Simulation summary

L10 FeNi (P4/mmm); DFT-PBEsol; V/N 11 Å³/atom [observed: volume 11.49 Å³/atom (diffraction)]
MgAl2GeN4 (I-42m); DFT-r2SCAN; V/N 11 Å³/atom
ordered Cs0.5K0.5LiSnS2 (Cm); DFT-PBEsol; V/N 27 Å³/atom
Ga4Cu5Ba2 (Fmmm); DFT-r2SCAN; V/N 20 Å³/atom
Ba3NaGe4 (Pmmn); DFT-r2SCAN; V/N 31 Å³/atom
SnMg4Se2Te3 (R3m); r²SCAN+rVV10; V/N 25 Å³/atom
AlGaInAs3 (Cc); r²SCAN+D3(BJ)-ATM; V/N 24 Å³/atom
Ti2Fe2IrPtGa2 (P-4m2); DFT-r2SCAN; V/N 14 Å³/atom
alpha-tin monoselenide (Pnma); r²SCAN+rVV10; V/N 27 Å³/atom [observed: SnSe (Fm-3m): volume 27.27 Å³/atom (diffraction)]
Al5CuCo4 (P4/mmm); DFT-r2SCAN; V/N 12 Å³/atom
Ti3CaN4 (Pm-3m); r²SCAN+rVV10; V/N 10 Å³/atom
ScGaAlN3 (P3m1), +0.75% biaxial strain in the (0001) plane; DFT-r2SCAN; V/N 10 Å³/atom
GeSiSe4 (I-4); DFT-HSE06; V/N 28 Å³/atom
FeScP (Pnma); DFT-r2SCAN; V/N 14 Å³/atom
InBa2O3F (P4/nmm); DFT-r2SCAN; V/N 17 Å³/atom
Zn3Mg8Sr3 (Immm); DFT-r2SCAN; V/N 27 Å³/atom